{"compound": "CuNiRuTa", "space_group": "Pmmm", "system": "-0.8% (001) biaxial strain", "method": "DFT (PBEsol)", "atomic volume [Å3/atom]": 12.9}
{"compound": "KYbBr3", "space_group": "Pm-3m", "method": "MACE-MPA-0 (machine-learned potential)", "atomic volume [Å3/atom]": 37.0}
{"compound": "HfWS₄", "space_group": "P6̄m2", "method": "r²SCAN+D3(BJ)", "atomic volume [Å3/atom]": 19.9}
{"compound": "MnGeO₃", "space_group": "C2/c", "system": "(001)-layered antiferromagnetic order", "method": "DFT (PBEsol)", "atomic volume [Å3/atom]": 11.7, "measured": "MnGeO3 (Pbca): volume = 12.07 Å³/atom (diffraction)"}
{"compound": "VSnO₂", "space_group": "Cmcm", "method": "r²SCAN+U+rVV10", "atomic volume [Å3/atom]": 15.8}
{"compound": "Pt₆Pd₅Ni", "space_group": "Immm", "method": "r2SCAN meta-GGA", "atomic volume [Å3/atom]": 14.8}
{"compound": "LiScNiSi", "space_group": "F-43m", "system": "+1.2% biaxial strain in the (001) plane", "method": "DFT (PBEsol)", "atomic volume [Å3/atom]": 13.1}
{"compound": "alpha-B", "space_group": "R3̄m", "method": "MACE-MPA-0+D3(BJ) (machine-learned potential)", "atomic volume [Å3/atom]": 7.0, "measured": "volume = 7.32 Å³/atom (diffraction)"}
{"compound": "TaMo8", "space_group": "I4/mmm", "system": "+0.5% biaxial strain in the (100) plane", "method": "SevenNet-0 (machine-learned potential)", "atomic volume [Å3/atom]": 16.2}
{"compound": "CrNbMoO6", "space_group": "C2/c", "method": "r²SCAN+U", "atomic volume [Å3/atom]": 10.9}
{"compound": "B₂Al₂PAs₃", "space_group": "Cm", "method": "r²SCAN+D3(BJ)", "atomic volume [Å3/atom]": 17.5}
{"compound": "PbSnSr₂Si", "space_group": "Pm", "system": "+1.2% (010) biaxial strain", "method": "r2SCAN meta-GGA", "atomic volume [Å3/atom]": 31.9}
{"compound": "BaPdGe3", "space_group": "I4mm", "method": "MACE-MPA-0 (machine-learned potential)", "atomic volume [Å3/atom]": 22.5}
{"compound": "CdCu₂Sr₂O₂Se₂", "space_group": "I4/mmm", "method": "DFT (PBEsol)", "atomic volume [Å3/atom]": 17.8}
{"compound": "Ca2Fe7O11", "space_group": "C2/m", "method": "r2SCAN meta-GGA", "atomic volume [Å3/atom]": 10.5}
{"compound": "Al₂ScY₄", "space_group": "R3̄m", "method": "r2SCAN meta-GGA", "atomic volume [Å3/atom]": 26.8}